DFT results

Task: estimate the DFT-r2SCAN result for LaBe$_{2}$Si$_{2}$ (I4/mmm).
Answer: formation energy -0.4 eV atom⁻¹

Task: estimate the r2SCANh result for Ra$_{2}$AcBiO$_{6}$ (R3).
Answer: calculated smallest valence-to-conduction band separation at the same k-point 3.58 eV, D$_{calc}$ 8.66 g cm⁻³ and decomposition energy ΔE$_{d}$ (compound minus competing phases) 110 meV per atom

Task: estimate the r2SCAN+rVV10 result for KAsH2 (P21/m).
Answer: D$_{calc}$ 2.34 g cm⁻³, decomposition energy ΔE$_{d}$ (compound minus competing phases) 3 meV per atom and cohesive energy E$_{c}$ 2.46 eV atom⁻¹

Q: What does DFT-r2SCAN give for Sc$_{2}$Ge$_{2}$O$_{7}$ (I$\bar{4}$2d)?
A: The magnetic moment per atom is 0.0 μB per atom.

Q: What does DFT-PBEsol give for Ti$_{3}$NbH$_{8}$ (Pm$\bar{3}$m)?
A: The DOS near E$_{F}$ (about ±0.4 eV) is 0.443 states/eV per atom, the isotropic shear modulus μ (Hill approximation) is 9.29 GPa, the E$_{Hill}$ is 27.33 GPa, the maximum phonon frequency at Γ (simulation cell) is 1403 cm-1, the energy relative to the composition-weighted average of TiH$_{2}$ and NbH$_{2}$ in their Fm$\bar{3}$m forms is 0.655 meV per atom and the Poisson's ratio (Voigt–Reuss–Hill average) is 0.472.

Task: estimate the r2SCAN+rVV10 result for Rb6ZnTe4 (P63mc).
Answer: calculated energy band gap 1.7 eV

Q: What does DFT-PBEsol give for CoSe (I4/m)?
A: The cell volume per atom is 15 Å³ per atom.
In the lab, CoSe (P63/mmc) shows a volume of 15.12 Å³/atom (diffraction).

Task: estimate the DFT-PBE result for Ca3NSb (Pm-3m) (+3.6% uniaxial strain along [001]).
Answer: calculated energy band gap 0.3 eV

Task: estimate the DFT-HSE06 result for zinc-blende BP (F-43m) (remark: without LO-TO splitting).
Answer: highest phonon wavenumber at q = 0 (without LO–TO splitting) 843 cm-1
As measured, BP (F-43m) has a highest zone-centre phonon of 794 cm⁻¹ (zinc blende, 300 K, Raman scattering).

Task: estimate the DD-RSH-CAM result for γ-LiBO$_{2}$.
Answer: calculated energy band gap 11.7 eV
When LiBO2 (P21/c) is measured, the optical gap is 7.56 eV (vacuum-UV transmission cutoff).

Task: estimate the DFT-r2SCAN result for Cs$_{2}$Pb$_{2}$Si$_{4}$O$_{11}$ (C2/m).
Answer: high-frequency dielectric constant ε$_{∞}$ 2.83, lowest zone-center optical phonon frequency -30 cm-1 and maximum zone-center phonon frequency with LO-TO splitting 1158 cm-1

Q: What does r2SCAN0 give for YP$_{3}$O$_{9}$ (C222$_{1}$)?
A: The cell volume per atom is 12 Å³ per atom.
Measurements on YP3O9 (P21/m) find a volume of 14.33 Å³/atom (diffraction).

Task: estimate the PET-MAD-S 1.6 (machine-learned potential) result for K4ZnAs2 (R-3m) (+2% biaxial strain in the (0001) plane) (remark: without LO-TO splitting).
Answer: highest phonon wavenumber at q = 0 (without LO–TO splitting) 334 cm-1

Q: What does DFT-PBEsol give for ZrTa$_{2}$C$_{3}$ (Immm)?
A: The cell volume per atom is 11 Å³ per atom.

Q: What does rev-vdW-DF2 give for MgPbO2 (P4mm)?
A: The cell volume per atom is 18 Å³ per atom.

Task: estimate the DFT-PBEsol result for full-Heusler LuNi$_{2}$Sn.
Answer: DOS near E$_{F}$ (about ±0.2 eV) 0.646 states/eV per atom, mean Fermi speed 3.985 10⁵ m/s, isotropic shear modulus μ (Hill approximation) 46.89 GPa, E$_{Hill}$ 126.0 GPa, single-crystal elastic constant C11 186.8 GPa and single-crystal elastic constant C12 107.9 GPa